Calculated properties

As measured, Li2BaSi (Pmmn) has a volume of 25.00 Å³/atom (diffraction). We ran DFT-r2SCAN on Li2BaSi (Pmmn) and found that its volume is 25 Å³ per atom. When B2NP (P-4m2) is calculated with DFT-PBEsol, the lowest optical phonon frequency at Γ (imaginary shown as negative) is 255.6 cm⁻¹. We ran DFT-PBEsol on ThNBr (P4/nmm) (remark: doubtful: it relaxed to a cell whose proportions differ from the given one's by over 8%) and found that its relative permittivity ε_r (electronic contribution, averaged over directions) is 6.582, its zero-frequency electronic refractive index (directional average) is 2.566 and its optical birefringence (extraordinary minus ordinary) is -0.163. When Pd5Zn2In (I4/mmm) is calculated with DFT-r2SCAN, the 450 nm reflectance is 55 %, the 550 nm reflectance is 63 %, the 633 nm reflectance is 64 % and the 650 nm reflectance is 64 %. When Nb2Ir9Cu (P4/mmm) is calculated with DFT-r2SCAN, the volume is 14 Å³ per atom. When Y2Ni4CuSb3 (P-4m2) is calculated with DFT-r2SCAN, the mean imaginary part of the interband dielectric function from 800 to 2500 nm is 32. When Ag3NbSe4 (P-43m) is calculated with r2SCAN+rVV10, the vibrational Helmholtz energy A_vib at 50 K is 24 meV/atom, the vibrational Helmholtz energy A_vib at 100 K is 17 meV/atom, the vibrational Helmholtz energy A_vib at 200 K is -9 meV/atom, the vibrational Helmholtz energy A_vib at 298 K is -47 meV/atom, the vibrational Helmholtz energy A_vib at 600 K is -205 meV/atom and the vibrational Helmholtz energy A_vib at 1000 K is -475 meV/atom. We ran DFT-r2SCAN on MgZrAg2 (Fm-3m) and found that its compression modulus is 100 GPa. We ran r2SCAN + spin-orbit coupling on Cu2MnAl Heusler alloy and found that its orbital contribution to the Cu magnetic moment with spins oriented along the a axis is 0.004 Bohr magnetons. When La5Ni2In (I4/mcm) is calculated with DFT-r2SCAN, the lanthanum 5d occupation number per atom is 2.3, the lanthanum 5d band centre (filled states only, Fermi level at zero) is -1.49 eV, the lanthanum 4f occupation number per atom is 0.2, the lanthanum 4f band centre (filled states only, Fermi level at zero) is -1.17 eV, the nickel 3d occupation number per atom is 8.8 and the nickel 3d band centre (filled states only, Fermi level at zero) is -1.91 eV. When Fe5Ni (Cmmm) is calculated with r2SCAN+rVV10, the maximum magnetic moment on an individual atom is 3.01 Bohr magnetons, the spontaneous magnetization is 2.46 T, the absolute value of the spin polarization at E_F is 49 % and the magnetic energy difference ΔE = E_other − E_FM (lowest-energy other order) is 148 meV per magnetic atom. We ran DFT-r2SCAN on CeZnGe2 (I4/mmm) and found that its volume is 21 Å³ per atom. We ran DFT-HSE06 on Ba2PBr (R-3m) and found that its theoretical direct gap E_g^dir is 1.88 eV. When Ta_Ti (site 2 of 2) in Ti4InC2P (P-6m2) (1 in 16) is calculated with vdW-DF3-opt1 (remark: doubtful: it includes the strain energy of another functional's geometry), the substitutional energy is 0.3 eV. When Sc10Si3As3 (P-62m) is calculated with DFT-r2SCAN, the volume is 20 Å³ per atom. We ran r2SCAN+rVV10 on Na4CeY3Se8 (R-3m) and found that its E_above_hull is 5 meV/atom, its crystal binding energy relative to isolated atoms is 4.70 eV/atom and its density ρ is 4.56 g cm⁻³.